Simulation summary

Formula  Symmetry  System  Functional  Result  experimental value
CaTiN2  Pmmn  -  a learned potential, harmonic, at constant volume, on a structure that the potential relaxed and DFT didn't  constant-volume heat capacity CV at 298 K (MLIP, harmonic approximation) 74.8 J/(mol K)  -
zinc-blende beryllium telluride (BeTe)  -  -  PET-OMAD-S (machine-learned potential)  direction-averaged CLTE at 300 K 6.991 ×10⁻⁶ K⁻¹; mode-averaged Grüneisen parameter at T = 300 K 0.795; Cp (300 K) 41.26 J/(mol K); 298.15 K entropy 53.14 J/(mol K)  linear thermal expansion coefficient = 7.66 10⁻⁶/K (300 K, handbook value)
MgPtAl2  Cmcm  element: Pt  PET-MAD, harmonic, on a structure that the potential relaxed and DFT didn't  upper edge divided by lower edge of the lowest-frequency gap in the phonon spectrum computed with a machine-learning force field (1 without a gap) 1.08; ZPE (MLIP) 37.2 meV atom⁻¹; vibrational entropy at 298 K from a machine-learning potential 118.4 J/(mol K); Pt-projected average phonon frequency ⟨ω⟩ (ML potential) 106 cm-1; mean force constant ⟨F⟩ of platinum calculated with a machine-learning interatomic potential 159 N/m; MLIP-predicted per-axis RMS thermal displacement of Pt atoms at 0 K 0.0314 Å  -
vacancy-ordered double perovskite Cs2PdI6  -  -  PBEsol, harmonic  maximum phonon frequency (PBEsol) 201 cm-1; PBEsol minimum phonon frequency ω_min (negative if imaginary, otherwise set to 0) 0 cm-1; lowest ω_opt(Γ) (PBEsol, negative if imaginary) 28 cm-1; PBEsol harmonic phonon heat capacity CV at 298 K 221.4 J/(mol K); normalized first moment of the Cs partial phonon DOS (PBEsol) 48 cm-1; single-axis r.m.s. vibration amplitude of cesium at 298 K calculated with the PBEsol functional 0.192 Å  -
TiNb3H8  Pm-3m  -  PBEsol  direction-averaged CLTE at 300 K 4.406 ×10⁻⁶ K⁻¹; mode-averaged Grüneisen parameter at T = 300 K 1.145; Cp (300 K) 113.70 J/(mol K); 298.15 K entropy 127.7 J/(mol K)  -
CsK2BiF6  Pmmm  -  PBEsol, harmonic  ratio of upper to lower edge frequency of the lowest phonon band gap (PBEsol, 1 if no gap) 1.07; zero-point vibrational energy calculated with PBEsol 31.4 meV atom⁻¹; vibrational entropy at 298 K (PBEsol) 349 J/(mol K)  -
NaCl-type caesium iodide (CsI)  -  -  LDA  direction-averaged CLTE at 300 K 29.38 ×10⁻⁶ K⁻¹; mode-averaged Grüneisen parameter at T = 300 K 1.490; Cp (300 K) 51.52 J/(mol K); 298.15 K entropy 121.06 J/(mol K)  CsI (Pm-3m): linear thermal expansion coefficient = 49 10⁻⁶/K (293 K), Grüneisen parameter = 2 (expansion), heat capacity = 51.9 J/(mol K) (298 K), standard entropy = 126 J/(mol K) (298 K)
3R-calcium disilicide (CaSi2)  R-3m  -  PBEsol  298.15 K entropy 74.67 J/(mol K)  -
NiSeS  P213  double counting: fixed, kelvin: 600  PBEsol+DMFT at 600 K with a fixed double counting  electronic heat capacity coefficient by DMFT 11.1 mJ/(mol K²)  -
gamma-lithium iron dioxide (LiFeO2)  I41/amd  -  harmonic phonons (r2SCAN+U, with PBE+U's Born charges)  high-to-low edge ratio of the lowest vibrational band gap in r2SCAN with a Hubbard U correction (1 if no gap exists) 1; vibrational zero-point energy at the r2SCAN+U level 67.3 meV atom⁻¹; vibrational entropy at 298 K (r2SCAN+U) 66.8 J/(mol K); vibrational heat capacity Cv at 298 K from r2SCAN+U harmonic phonons 76.4 J/(mol K)  LiFeO2 (phase not stated): standard entropy = 75.3 J/(mol K) (298 K), heat capacity = 19.81 cal/(mol K) (298.15 K)
RhIrAl2  Fm-3m  -  r2SCAN, harmonic, at constant volume  molar heat capacity at constant volume at 298 K (harmonic, r²SCAN) 88.8 J/(mol K)  -
rock-salt SrTe  Fm-3m  -  PET-OMAD-S (machine-learned potential)  direction-averaged CLTE at 300 K 14.05 ×10⁻⁶ K⁻¹; mode-averaged Grüneisen parameter at T = 300 K 1.233; Cp (300 K) 49.70 J/(mol K); 298.15 K entropy 92.12 J/(mol K)  -
magnesium monoxide (MgO)  Fm-3m  -  PBE  direction-averaged CLTE at 300 K 11.49 ×10⁻⁶ K⁻¹; mode-averaged Grüneisen parameter at T = 300 K 1.584; Cp (300 K) 38.48 J/(mol K); 298.15 K entropy 28.94 J/(mol K)  linear thermal expansion coefficient = 13 10⁻⁶/K (mean up to 1000 C), Grüneisen parameter = 1.5 (293 K), heat capacity = 37.2 J/(mol K) (298 K, microcrystal), standard entropy = 26.95 J/(mol K) (298 K, microcrystal)
cubic barium difluoride (BaF2)  -  -  PBEsol  lowest optical-branch frequency at the BZ center (negative for an imaginary mode) 182.9 cm-1; direction-averaged CLTE at 300 K 18.37 ×10⁻⁶ K⁻¹; mode-averaged Grüneisen parameter at T = 300 K 1.722; Cp (300 K) 71.73 J/(mol K); 298.15 K entropy 95.58 J/(mol K)  Grüneisen parameter = 1.8, heat capacity = 71.1 J/(mol K) (300.7 K), standard entropy = 96.4 J/(mol K) (298 K)
sodium orthophosphate (Na3PO4)  Pnma  -  a learned potential, harmonic, at constant volume, on a structure that the potential relaxed and DFT didn't  constant-volume heat capacity CV at 298 K (MLIP, harmonic approximation) 147.2 J/(mol K)  Na3PO4 (tetragonal, P-421c): heat capacity = 153.47 J/(mol K) (298 K)
TaNiSi  F-43m  -  PBEsol  lowest optical-branch frequency at the BZ center (negative for an imaginary mode) 239.2 cm-1; direction-averaged CLTE at 300 K 6.923 ×10⁻⁶ K⁻¹; mode-averaged Grüneisen parameter at T = 300 K 1.616; Cp (300 K) 69.96 J/(mol K); 298.15 K entropy 88.02 J/(mol K)  -